* GaAl4BP6 in Cm: evGW0@r2SCAN calculated minimum direct band gap 2.113 eV
* Ga2AlSbAs2 in Cm: SOGGA11 calculated minimum direct band gap 0.639 eV
* Sr2CPNIBr in Pm, using the Ba2CPNIBr cell parameters: HLE17 calculated minimum direct band gap 3.562 eV
* SrPbV2O8 in P-3: rSCAN calculated minimum direct band gap 2.888 eV
* Cs2SeF2Cl4 in I4/mmm, uniaxial strain ε = +0.75% along [110]: DD-RSH-CAM calculated minimum direct band gap 5.220 eV
* Ge2As2Te5 in P-3m1: LDA calculated minimum direct band gap 0.377 eV
* rock-salt MgSe in Fm-3m, -4.5% uniaxial strain along [111]: HSE06 calculated minimum direct band gap 3.291 eV [measured: unstrained MgSe (zinc blende, F-43m): band gap 4.05 eV (300 K)]
* Cs2SnCl3Br in I4mm: r2SCAN+D3(BJ) calculated minimum direct band gap 1.666 eV
* CuCd2GaS4(010) surface in Cm, 7.8 Å thick: HSE03 calculated minimum direct band gap 1.970 eV
* CuNbO3 in P21/c, (100) biaxial strain, ε_∥ = +1.6%, ε_⊥ = 0: HSE06 calculated minimum direct band gap 1.975 eV, median ħω of optical transitions 6.098 eV [measured: unstrained CuNbO3 (C2/m): smallest direct gap 2.09 eV (powder, diffuse reflectance)]
* Ga2STe2 in Imm2: MGGAC calculated minimum direct band gap 2.596 eV
* Li2InGaSe4 in I-4, external pressure of 6 GPa: PBEsol calculated minimum direct band gap 2.151 eV
* In4S3Se3 in C2, (100) surface, 14.7 Å film: TM calculated minimum direct band gap 0.714 eV
* half-Heusler ZrPtSn, uniaxial strain ε = +1.5% along [001]: BEEF-vdW calculated minimum direct band gap 1.480 eV
* Cd2Zn3S4Te in R3m: HISS calculated minimum direct band gap 0.771 eV
* 1T-tin diselenide, [11-20]–[1-100] shear strain: +3%: rMS-RPBEl calculated minimum direct band gap 1.399 eV [measured: unstrained SnSe2 (CdI2 type, P-3m1): smallest direct gap 1.97 eV (single crystal, 77 K, allowed direct transitions, optical absorption edge)]
* calcium ferrite-type strontium indate, uniaxial strain ε = +1.2% along [001]: DD-r2SCANH calculated minimum direct band gap 4.542 eV [measured: unstrained SrIn2O4 (tunnel structure, Pnma): band gap 3.6 eV]
* Mg3Cd2ZnSe6 in P3m1, using the Mg3Cd2ZnS6 cell parameters: r2SCAN calculated minimum direct band gap 1.973 eV
* TlGaSSe in R3m: r2SCAN+D3(BJ) calculated minimum direct band gap 0.400 eV
* Pb6STe5 in C2/m, biaxial ε_∥ = +2%, (010) plane: HSE06 calculated minimum direct band gap 1.170 eV
* ordered Ga0.25Al0.75N in R3m: N12-SX calculated minimum direct band gap 4.632 eV [measured: Ga0.25Al0.75N (alloy, wurtzite, P63mc): band gap 5.25 eV (film, 300 K, deep-UV photoluminescence)]
* Sr2HfSe4 in I4/mmm: WC (remark: doubtful: the gap is so narrow that the bands may be crossed or inverted) calculated minimum direct band gap 0.408 eV
* γ-cesium lead iodide in Pnma, biaxial ε_∥ = -0.75%, (001) plane: M06-SX calculated minimum direct band gap 3.551 eV
* C10H2F4O2S in P-1: HSEsol calculated minimum direct band gap 4.208 eV
* Lu2C3N6 in C2/m: MS1 calculated minimum direct band gap 3.144 eV
* C7H7ClO4 in P-1, biaxial ε_∥ = +3%, (010) plane: HSE06+D3 calculated minimum direct band gap 3.959 eV
* NaCaTlGe in F-43m: r2SCAN (remark: doubtful: the gap is so narrow that the bands may be crossed or inverted) calculated minimum direct band gap 0.167 eV
* Rb2ZrI3Br3 in R-3m, external pressure of 1 GPa: GLLB-SC calculated minimum direct band gap 3.288 eV
* ruthenium tetroxide in C2/c: DSH calculated minimum direct band gap 5.758 eV
* Rb2Sn2AsBi in P3m1: TPSSh calculated minimum direct band gap 0.509 eV
* Na4ZnP2 in R-3m: r2SCAN+rVV10 calculated minimum direct band gap 1.456 eV
* CuHg2AlSe4 in Cm: M06-HF calculated minimum direct band gap 5.691 eV